{"compound": "tetragonal Sr₃CaMn₂O₅S₂", "space_group": "I4̄m2, no. 119", "system": "at T = 300 K", "method": "DFT (r2SCAN)", "frequency below which heat is carried (50%) [cm-1]": 66, "frequency below which heat is carried (90%) [cm-1]": 272}
{"compound": "Ca2FeZnN", "space_group": "P4/mmm", "method": "DFT (r2SCAN)", "resistivity times mean free path along worst axis [×10⁻¹⁶ Ω m²]": 28.8}
{"compound": "triclinic HgZn₂PuO₆", "space_group": "P1, no. 1", "method": "DFT (r2SCAN)", "magnetisation [T]": 0.17}
{"compound": "rhombohedral ordered ZrAs₀.₂₅P₀.₇₅", "space_group": "R3̄m, no. 166", "method": "DFT (r2SCAN)", "plasma frequency [eV]": 4.61, "rms Fermi velocity [×10⁵ m/s]": 5.86, "resistivity times mean free path [×10⁻¹⁶ Ω m²]": 14.9, "lowest plasma frequency [eV]": 3.14, "highest plasma frequency [eV]": 5.20, "resistivity times mean free path along best axis [×10⁻¹⁶ Ω m²]": 12.1}
{"compound": "tetragonal La₂MgGaN", "space_group": "P4/mmm, no. 123", "method": "DFT (r2SCAN)", "quadrupole coupling size (Mg) [MHz]": 16.5, "highest NQR line (Mg) [MHz]": 4.96, "field gradient Vzz (Ga) [×10²¹ V/m²]": -0.98, "field gradient's asymmetry (Ga)": 0.00, "quadrupole coupling size (Ga) [MHz]": 4.04, "highest NQR line (Ga) [MHz]": 2.02}
{"compound": "trigonal Ga₂AlAs₃", "space_group": "P3m1, no. 156", "system": "at p = 2 GPa", "method": "GFN1-xTB (tight binding)", "volume [Å³/atom]": 22.5}
{"compound": "cubic TlUS₃", "space_group": "Pm3̄m, no. 221", "method": "r²SCAN+rVV10", "distance to the next valence band of its spin [eV]": 0.00}
{"compound": "Ba4Ir3NbO12", "space_group": "R-3m", "system": "at 300 K", "method": "DFT (r2SCAN)", "lattice thermal conductivity (a) [W/(m K)]": 3.9, "lattice thermal conductivity (b) [W/(m K)]": 3.9, "lattice thermal conductivity (c) [W/(m K)]": 5.2}
{"compound": "tetragonal Li₅TlO₄", "space_group": "P4₂/nmc, no. 137", "system": "substitutional N on the O site (N_O), 8g site at (0.25, 0.64, 0.02)", "method": "r²SCAN with HSE06 band edges", "zero phonon line (electron capture at charge 0) [eV]": 1.10, "relaxation energy (electron capture at charge 0) [eV]": 0.57, "mean phonon energy (electron capture at charge 0) [meV]": 57, "lower bound on the Huang Rhys factor (electron capture at charge 0)": 10.0, "classical barrier to nonradiative capture (electron capture at charge 0) [eV]": 0.12, "emission peak if radiative (electron capture at charge 0) [eV]": 0.52}
{"compound": "tetragonal Ba₂S", "space_group": "P4/nmm, no. 129", "system": "neutral N interstitial defect (Nᵢ), supercell of 24 atoms, under barium-rich conditions", "method": "rev-vdW-DF2", "remark": "doubtful: it includes the strain energy of another functional's geometry", "formation energy [eV]": -1.45}
{"compound": "melonite (NiTe₂)", "experimental value": "volume = 22.94 Å³/atom (diffraction)", "method": "r²SCAN+rVV10", "volume [Å³/atom]": 22.6}
{"compound": "monoclinic Sr₂La₂MgRu₃O₁₂", "space_group": "P2₁/c, no. 14", "method": "hybrid DFT (HSE06)", "theoretical band gap [eV]": 0.85}
{"compound": "triclinic Ba₅Pu₂O₁₂", "space_group": "P1̄, no. 2", "method": "hybrid DFT (HSE06)", "theoretical band gap [eV]": 3.37}
{"compound": "tetragonal ZrRhPdAl", "space_group": "I4̄m2, no. 119", "method": "DFT (PBEsol)", "formation energy [eV/atom]": -0.86}
{"compound": "monoclinic LaAuSb", "space_group": "Cm, no. 8", "experimental value": "LaAuSb (P63/mmc): volume = 26.13 Å³/atom (295 K, diffraction)", "method": "r²SCAN+rVV10", "volume [Å³/atom]": 27.1}
{"compound": "Fe3O2(BO3)", "space_group": "P2/m", "method": "r²SCAN+U shifted to the HSE06 gap", "theoretical onset above band gap [eV]": 0.04, "onset of direct absorption at 10 per μm [eV]": 1.17, "direct absorption at 589 nm [per μm]": 1.2, "efficiency of an ideal solar cell 0.5 μm thick by direct absorption [%]": 27.7}